Na$_{3}$Sn$_{2}$ClF$_{6}$ in #167, Na vacancy defect (VNa), 12c lattice site at (0, 0, 0.18) in reduced coordinates | r²SCAN with HSE06 band edges | unpaired electrons (charge +1): 0.00 | unpaired electrons (charge 0): 1 | unpaired electrons (charge -1): 0.00
C10H13CuN3O7 in P-1 | r²SCAN+rVV10 | energy above hull: 161 meV/atom | cohesive energy: 4.82 eV/atom | density: 1.89 g/cm³
Rb$_{2}$ZrW$_{3}$O$_{12}$ (rubidium zirconium tungsten oxide) in #5 | r²SCAN | hole mass (at 9° from a): 1.6 m_e | hole mass (along b): 5.8 m_e | hole mass (at 9° from the normal to the ab plane): 8.2 m_e
Sr2RhPd3Ge4 in P-4m2 | r²SCAN | resistivity times mean free path along worst axis: 42.5 ×10⁻¹⁶ Ω m²
SrCaAsCl in R3m | r²SCAN+rVV10 | electron effective mass: 0.47 m_e
Ca$_{2}$GaSnN (calcium gallium tin nitride) in #11 | r²SCAN | states at Fermi level with spin-orbit coupling: 0.09 per eV per atom
CaPt4B in P6/mmm | r²SCAN | mean Bader charge (Ca): 1.48 e | mean Bader charge (Pt): -0.46 e | mean Bader charge (B): 0.37 e
rhombohedral LaAlO3 in R-3c, interstitial H | r²SCAN | metastable transition level above valence band (+1/0): 4.36 eV | metastable transition level above valence band (0/-1): 2.52 eV
K$_{2}$PdP$_{2}$ (potassium palladium phosphide) in #63 | r²SCAN+rVV10 | rms displacement at 298 K (K, a): 0.150 Å | rms displacement at 298 K (K, b): 0.164 Å | rms displacement at 298 K (K, c): 0.157 Å | rms displacement at 298 K (Pd, a): 0.142 Å | rms displacement at 298 K (Pd, b): 0.116 Å | rms displacement at 298 K (Pd, c): 0.099 Å
Ba$_{7}$B$_{30}$ (barium boride) in #123 | r²SCAN+rVV10 | formation energy: -0.5 eV/atom
FeRh2Pt3 in P3m1 | MACE-MPA-0 (machine-learned potential) (remark: without LO-TO splitting) | highest zone-center phonon: 263 cm-1
cubic perovskite rubidium calcium hydride | diffusion Monte Carlo on cohesion (with LDA's fixed nodes, against r²SCAN) | correction by diffusion Monte Carlo to the cohesive energy: 0.01 eV per atom
TlF3 in Pnma | r²SCAN | mean phonon frequency (Tl): 116 cm-1 | mean phonon frequency (F): 274 cm-1
intermetallic CaMg$_{2}$Ag$_{2}$ in #139 | r²SCAN | bulk modulus: 48 GPa
KAgAlF$_{6}$ (potassium silver aluminum fluoride) in #5 | r²SCAN | energy above hull: 51 meV/atom | cohesive energy: 4.23 eV/atom | density: 3.38 g/cm³
C$_{12}$H$_{24}$AgI$_{3}$S$_{6}$ in #12 | r²SCAN+rVV10 shifted to the HSE06 gap | calculated onset above band gap: 0.38 eV | onset of direct absorption at 10 per μm: 3.57 eV | direct absorption at 589 nm: 0.76 per μm | efficiency of an ideal solar cell 0.5 μm thick by direct absorption: 5.0 %
NiPd2Sb6 in P-31m | r²SCAN | resistivity times mean free path along worst axis: 22.7 ×10⁻¹⁶ Ω m²
CaLa2ZrSe6 in Pnnm | r²SCAN | density: 5.49 g/cm³ | energy above competing phases: 48 meV/atom | cohesive energy: 5.16 eV/atom
LiTlNd$_{2}$Mo$_{4}$O$_{16}$ in #15 | r²SCAN | electrons per atom (filled shells, Tl 6s): 1.9 | band centre from the valence band top (filled shells, Tl 6s): -1.82 eV | electrons per atom (filled shells, Tl 6p): 0.4 | band centre from the valence band top (filled shells, Tl 6p): -3.26 eV | electrons per atom (filled shells, Nd 5d): 1.1 | band centre from the valence band top (filled shells, Nd 5d): -3.65 eV
wurtzite-stannite CZGSe, -1.6% isotropic strain within the (100) plane | PET-OMAD-S (machine-learned potential) | volume: 21 Å³/atom [lab value: unstrained Cu2ZnGeSe4 (I-42m): volume = 21.73 Å³/atom (diffraction)]
C$_{7}$H$_{7}$N$_{3}$O$_{2}$S in #2 | r²SCAN+rVV10 | electron density of states mass: 4.7 m_e | effective density of conduction states at 300 K: 2.6e+20 per cm³ | distance to the next conduction band: 0.25 eV | hole mass: 8.6 m_e | hole density of states mass: 6.9 m_e | effective density of valence states at 300 K: 4.5e+20 per cm³
K$_{2}$CoSe$_{2}$ (potassium cobalt selenide) in #72 | r²SCAN+rVV10 | mean Bader charge (K): 0.80 e | mean Bader charge (Co): 0.71 e | mean Bader charge (Se): -1.15 e
K$_{3}$Ce$_{2}$ZrSe$_{6}$ (potassium cerium zirconium selenide) in #12 | r²SCAN+rVV10 | mean Bader basin volume (K): 21.4 Å³ | mean Bader basin volume (Ce): 21.4 Å³ | mean Bader basin volume (Zr): 15.6 Å³ | mean Bader basin volume (Se): 38.2 Å³
FeAsO$_{4}$ (ferric arsenate) in #152 | r²SCAN+U | elastic constant (C11): 36.6 GPa | elastic constant (C12): 15.6 GPa | elastic constant (C13): 15.3 GPa | elastic constant (C33): 68.5 GPa | elastic constant (C44): 18.3 GPa | elastic constant (C14): 1.8 GPa
Tl2MnTi2Se6 in C2/m | r²SCAN+rVV10 | magnetisation: 0.21 T
CaIn5 in Immm | r²SCAN | elastic constant (C44): 17.5 GPa | elastic constant (C55): 12.9 GPa | elastic constant (C66): 11.4 GPa
intermetallic YRhPtAu in #47 | r²SCAN | mean Bader basin volume (Y): 12.6 Å³ | mean Bader basin volume (Rh): 17.7 Å³ | mean Bader basin volume (Pt): 20.1 Å³ | mean Bader basin volume (Au): 19.4 Å³
intermetallic NiCu$_{8}$Au$_{2}$ in #12 | r²SCAN | states at the Fermi level per eV per atom of its element (Ni 3d): 0.83 | states at the Fermi level per eV per atom of its element (Cu 3d): 0.11 | states at the Fermi level per eV per atom of its element (Au 5d): 0.078
BaRh3GeB in Cmcm | r²SCAN | quadrupole coupling size (Ge): 49.0 MHz | highest NQR line (Ge): 8.16 MHz | field gradient Vzz (B): 0.34 ×10²¹ V/m² | field gradient's asymmetry (B): 0.00 | quadrupole coupling size (B): 0.330 MHz | highest NQR line (B): 0.165 MHz
P21/c As2Se3(010) on Imma Zn2SnO4(010) [spinel (110)] | r²SCAN+rVV10 | work of separation: 0.68 J/m² | shortest distance across: 1.83 Å | interface dipole: 0.21 eV
Ba$_{2}$AgSe$_{3}$ (barium silver selenide) in #63 | r²SCAN+rVV10 | unscreened plasma energy of free electrons: 1.49 eV | least unscreened plasma energy over polarisations: 1.01 eV | lowest plasmon: 11.44 eV | sunlight absorbed by an opaque piece: 74 % | daylight through a 10 nm film: 94 % | width of hyperbolic range: 0.00 eV
intermetallic Mo$_{2}$W$_{2}$PdPt$_{7}$ in #25, +0.75% isotropic strain within the (001) plane | PBEsol | calculated band gap: 0.0 eV